Simulation summary

Calculations on Zr in Ibam with r²SCAN yield a ΔE_hull of 20 meV/atom, a cohesive energy (E_coh) of 5.67 eV atom⁻¹, an electronic density of states at the Fermi level N(EF) of 1.05 per eV per atom, a γ_band of 2.47 mJ/(mol K²) and a crystallographic density Dx of 6.46 g/cm3. In experiments on Zr (P63/mmc), the cohesive energy is 6.31 eV per atom (sublimation energy). In experiments on Zr (hcp, P63/mmc), the density is 6.53 g/cm³ (298 K, uncertain). In experiments on Zr (α, A3, P63/mmc), the Sommerfeld coefficient is 2.77 mJ/(mol K²).
With r²SCAN, we obtain for B33 HfNi in Cmcm a ΔE_hull of 0.0 meV/atom, a cohesive energy (E_coh) of 6.01 eV atom⁻¹, an electronic density of states at the Fermi level N(EF) of 0.56 per eV per atom, a γ_band of 2.64 mJ/(mol K²), a crystallographic density Dx of 12.32 g/cm3 and a formation energy with SOC of -0.509 eV atom⁻¹. In experiments on it, the formation enthalpy is -96.6 kJ/mol (298 K, direct synthesis calorimetry).
With r²SCAN, we obtain for Ta2AuAl in Pmmm a ΔE_hull of 85 meV/atom, a cohesive energy (E_coh) of 5.94 eV atom⁻¹, an electronic density of states at the Fermi level N(EF) of 0.47 per eV per atom, a γ_band of 4.40 mJ/(mol K²), a crystallographic density Dx of 14.4 g/cm3 and a formation energy with SOC of -0.234 eV atom⁻¹.
Calculations on Nb3FeB7 in Cmcm with r²SCAN yield a ΔE_hull of 22 meV/atom, a cohesive energy (E_coh) of 6.77 eV atom⁻¹, an electronic density of states at the Fermi level N(EF) of 0.24 per eV per atom, a γ_band of 6.4 mJ/(mol K²) and a crystallographic density Dx of 6.85 g/cm3.
With r²SCAN, we obtain for ZrCoP in P63/mmc a ΔE_hull of 55 meV/atom, a cohesive energy (E_coh) of 5.69 eV atom⁻¹, an electronic density of states at the Fermi level N(EF) of 0.62 per eV per atom, a γ_band of 4.38 mJ/(mol K²) and a crystallographic density Dx of 6.86 g/cm3.
Calculations on ScTi5Zn6 in C2/m with r²SCAN yield a ΔE_hull of 34 meV/atom, a cohesive energy (E_coh) of 3.28 eV atom⁻¹, an electronic density of states at the Fermi level N(EF) of 0.32 per eV per atom, a γ_band of 9.1 mJ/(mol K²) and a crystallographic density Dx of 5.89 g/cm3.
With r²SCAN, we obtain for Pt2ZrIn in Fm-3m a ΔE_hull of 58 meV/atom, a cohesive energy (E_coh) of 5.77 eV atom⁻¹, an electronic density of states at the Fermi level N(EF) of 0.52 per eV per atom, a γ_band of 4.92 mJ/(mol K²), a crystallographic density Dx of 13.69 g/cm3 and a formation energy with SOC of -0.878 eV atom⁻¹.
With r²SCAN, we obtain for Nb2CrCo3 in R-3m a ΔE_hull of 83 meV/atom, a cohesive energy (E_coh) of 5.09 eV atom⁻¹, an electronic density of states at the Fermi level N(EF) of 0.96 per eV per atom, a γ_band of 13.50 mJ/(mol K²) and a crystallographic density Dx of 8.72 g/cm3.
Calculations on La3Au4Si2 in C2/m with r²SCAN yield a ΔE_hull of 6 meV/atom, a cohesive energy (E_coh) of 4.78 eV atom⁻¹, an electronic density of states at the Fermi level N(EF) of 0.31 per eV per atom, a γ_band of 6.57 mJ/(mol K²), a crystallographic density Dx of 9.81 g/cm3 and a formation energy with SOC of -0.940 eV atom⁻¹.
Calculations on La2Mg2Al15 in R-3m with r²SCAN yield a ΔE_hull of 6 meV/atom, a cohesive energy (E_coh) of 3.63 eV atom⁻¹, an electronic density of states at the Fermi level N(EF) of 0.47 per eV per atom, a γ_band of 21.1 mJ/(mol K²) and a crystallographic density Dx of 3.38 g/cm3.
With r2SCAN+U, we obtain for Ba2NiIr3O12 in C2/m a ΔE_hull of 81 meV/atom, an electronic density of states at the Fermi level N(EF) of 0.46 per eV per atom, a γ_band of 19.4 mJ/(mol K²), a crystallographic density Dx of 7.67 g/cm3 and a formation energy with SOC of -1.444 eV atom⁻¹.
Calculations on La3Mg2Pt3 in P63/mcm with r²SCAN yield a ΔE_hull of 61 meV/atom, a cohesive energy (E_coh) of 5.01 eV atom⁻¹, an electronic density of states at the Fermi level N(EF) of 0.69 per eV per atom, a γ_band of 13.04 mJ/(mol K²), a crystallographic density Dx of 9.06 g/cm3 and a formation energy with SOC of -0.950 eV atom⁻¹.
Calculations on Y5BiS4 in C2/m with r²SCAN yield a ΔE_hull of 68 meV/atom, a cohesive energy (E_coh) of 5.44 eV atom⁻¹, an electronic density of states at the Fermi level N(EF) of 0.45 per eV per atom, a γ_band of 10.6 mJ/(mol K²), a crystallographic density Dx of 5.62 g/cm3 and a formation energy with SOC of -1.964 eV atom⁻¹.
Calculations on Sc12Ni6In in Im-3 with r²SCAN yield a ΔE_hull of 13 meV/atom, a cohesive energy (E_coh) of 4.52 eV atom⁻¹, an electronic density of states at the Fermi level N(EF) of 0.88 per eV per atom, a γ_band of 39.3 mJ/(mol K²) and a crystallographic density Dx of 4.56 g/cm3.
Calculations on Ti3Nb2B6 in Cmmm with r²SCAN yield a ΔE_hull of 0.0 meV/atom, a cohesive energy (E_coh) of 6.77 eV atom⁻¹, an electronic density of states at the Fermi level N(EF) of 0.30 per eV per atom, a γ_band of 7.8 mJ/(mol K²) and a crystallographic density Dx of 5.77 g/cm3.
With r2SCAN+rVV10, we obtain for La6Ge2SiSe3 in C2/m a ΔE_hull of 35 meV/atom, a cohesive energy (E_coh) of 5.50 eV atom⁻¹, an electronic density of states at the Fermi level N(EF) of 0.16 per eV per atom, a γ_band of 4.4 mJ/(mol K²) and a crystallographic density Dx of 5.79 g/cm3.